Simulation summary

Crystal; Symmetry; Case; Method; Remark; Result; lab value
cubic AsB; -; p-type carriers; r²SCAN with spin–orbit coupling; -; "highest power factor over relaxation time (300 K) 8.7 ×10¹⁰ W/(m K² s); highest power factor over relaxation time (600 K) 31 ×10¹⁰ W/(m K² s); highest power factor over relaxation time (900 K) 60 ×10¹⁰ W/(m K² s)"; -
RbMgNpBr6; P-31c; -; DFT-HSE06; -; calculated least direct gap 3.89 eV; -
H4Li3Rh; Cmcm; -; r²SCAN with spin–orbit coupling; The undoped crystal's own electrons and holes change the coefficient by 10 μV/K or more up to 10¹⁹ per cm³ at 600 K and up to 10²⁰ at 900 K, and the second set's often at heavier doping and lower temperature too. Those values, of which some even have their sign reversed, hang on the gap, and on giving electrons and holes the same relaxation time. r2SCAN usually makes a gap too narrow. HSE06 gives these bands a gap of 1.00 eV; "undoped Seebeck coefficient (300 K) -197 μV/K; undoped Seebeck coefficient (600 K) -73 μV/K; undoped Seebeck coefficient (900 K) -42 μV/K"; -
O6Ta2Zn; P-3; -; DFT-HSE06; -; volume 12 Å³ per atom; O6Ta2Zn (Pbcn): volume 11.32 Å³/atom (diffraction)
P3_121 Te(10-10) covered by P6_222 TaGe2(0001); -; -; r²SCAN+rVV10 with HSE06 band edges; this method failed a lab check: a barrier's change between two metals on one substrate; "electron barrier 0.34 eV; hole barrier 0.07 eV"; -
Ag2F7FeMg; Imma; -; r²SCAN+U; -; formation energy -2.5 eV per atom; -
C15 Fe2Ti; -; -; DFT-r2SCAN; -; "reflectance (450 nm) 51 %; reflectance (550 nm) 62 %; reflectance (633 nm) 65 %; reflectance (650 nm) 65 %"; -
ordered ZnTe0.2Se0.8; I-4m2; Al-on-Zn substitution, site 4e at 0 0 0.4, in the growth that favours it most; r²SCAN with HSE06 band edges; -; "formation energy with Fermi level at valence band top (charge +1) -1.18 eV; formation energy with Fermi level at valence band top (charge 0) 0.88 eV"; -
ordered Hf2In0.5Ga0.5N; P-6m2; -; DFT-r2SCAN; metallic, and in good metals electrons carry most of the heat; "electronic thermal conductivity by Wiedemann Franz at 300 K 26 W/(m K); bulk over shear modulus 1.55; longitudinal sound speed 5.04 km/s; transverse sound speed 2.97 km/s; mean sound speed 3.29 km/s; Debye temperature 388 K; minimum lattice thermal conductivity 0.96 W/(m K)"; -
AlO4RbSi; Pna2_1; -; DFT-r2SCAN; signs depend on the cell's orientation; "piezoelectric stress coefficient (e15) 0.24 C/m²; piezoelectric stress coefficient (e24) 0.19 C/m²; piezoelectric stress coefficient (e31) 0.00 C/m²; piezoelectric stress coefficient (e32) 0.01 C/m²; piezoelectric stress coefficient (e33) -0.35 C/m²"; -
FeAg8; I4/mmm; -; SevenNet-0 (machine-learned potential); -; lowest optical phonon at the zone centre (negative if imaginary) 63.61 cm⁻¹; -
Ir4Mn3Ni; Pmmm; -; r²SCAN with spin–orbit coupling; -; "magnetic anisotropy constant 5.29 MJ/m³; magnetic anisotropy energy 0.88 meV per magnetic atom; magnetic anisotropy field 33 T; magnetic hardness parameter 6.34; bound on the energy product 33 kJ/m³; spin magnetisation 0.41 T"; -
CdZn4S2Se3; R3m; -; DFT (LDA); doubtful: it includes the strain energy of another functional's geometry; formation energy -0.7 eV per atom; -
NdNi2Si2; I4/mmm; -; DFT-r2SCAN; -; "plasma frequency 4.88 eV; rms Fermi velocity 4.80 ×10⁵ m/s; resistivity times mean free path 11.0 ×10⁻¹⁶ Ω m²; lowest plasma frequency 4.49 eV; highest plasma frequency 5.57 eV; resistivity times mean free path along best axis 9.45 ×10⁻¹⁶ Ω m²"; -
cubic antiperovskite AuCa3N; -; -; DFT-r2SCAN; -; calculated band gap 0.0 eV; -
MnTi3Sb2(PO4)6; P1; 121Sb Mössbauer spectrum; DFT-r2SCAN; -; mean isomer shift against InSb -6.75 mm/s; -
IrNi4Rh3; C2/m; -; DFT-r2SCAN; -; "log moment slope with log volume 2.12; hydrostatic bulk modulus 230 GPa"; -
orthorhombic MoPRu; -; -; DFT-r2SCAN; without LO-TO splitting; highest zone-center phonon frequency 442 cm⁻¹; -
MoPtTa6; I4/mmm; -; DFT-r2SCAN; -; "mean Bader charge (Ta) 0.37 e; mean Bader charge (Mo) -0.44 e; mean Bader charge (Pt) -1.81 e"; -
Ba6Ge3Si2SnZn6; P-62m; -; SOGGA; doubtful: it includes the strain energy of another functional's geometry; energy of mixing from Ba2Zn2GeSn and Ba2Zn2GeSi in the P-6m2 structure -2.215 meV/atom; -
CuPd2Sc; Fm-3m; -; DFT-r2SCAN; -; volume 15 Å³ per atom; -
CCl2Ho2; P-3m1; -; rev-vdW-DF2; -; formation energy -1.7 eV per atom; -
MoO6TiZn; P3; -; r²SCANh; -; "electronic permittivity 5.06; lowest optical vibration at Γ 144 cm⁻¹; highest vibration at Γ, with the longitudinal shift 868 cm⁻¹"; -
Hg3S2Se; R3m; -; DFT-PBEsol; -; "shear modulus (Hill average) 15.02 GPa; Young's modulus (Hill average) 41.40 GPa; elastic constant C11 78.41 GPa; elastic constant C12 49.39 GPa; elastic constant C13 41.22 GPa; elastic constant C33 89.71 GPa"; -
CrF8H2K2; P2_1/c; -; r²SCAN+U; without LO-TO splitting; highest zone-center phonon frequency 3072 cm⁻¹; -
Nb2ScSi2; P4/mbm; -; DFT-r2SCAN; -; formation energy -0.8 eV per atom; -
F13Sb4Tl; I-4; -; DFT-r2SCAN; -; "vibrational free energy (50 K) 41 meV/atom; vibrational free energy (100 K) 36 meV/atom; vibrational free energy (200 K) 16 meV/atom; vibrational free energy (298 K) -13 meV/atom; vibrational free energy (600 K) -144 meV/atom; vibrational free energy (1000 K) -375 meV/atom"; -
At3Br4Rb8; C2/m; -; DFT-HSE06; -; calculated band gap 0.0 eV; -
double perovskite Ca2FeMoO6(001) slab; -; terminated by 2 O, with FeMo beneath, from the bulk band edges; DFT-HSE06; -; surface ionization energy 5.0 eV; -
Fr2K2OI2; I4/mmm; -; r²SCAN+rVV10; -; "nearest neighbours (K–O) 2.74 Å; nearest neighbours (Fr–O) 2.82 Å; nearest neighbours (K–I) 3.64 Å"; -
Br9C2Tb5; P2_1/c; -; r²SCAN+rVV10; -; "nearest neighbours (C–C) 1.43 Å; nearest neighbours (Tb–C) 2.21 Å; nearest neighbours (Tb–Br) 2.73 Å"; -
KNa4CuO2Se; P4/mmm; -; DFT-r2SCAN; -; "electron density of states mass 0.77 m_e; effective density of conduction states at 300 K 1.7e+19 per cm³; distance to the next conduction band 2.03 eV; hole mass 7.4 m_e; hole density of states mass 9.3 m_e; effective density of valence states at 300 K 7.1e+20 per cm³"; -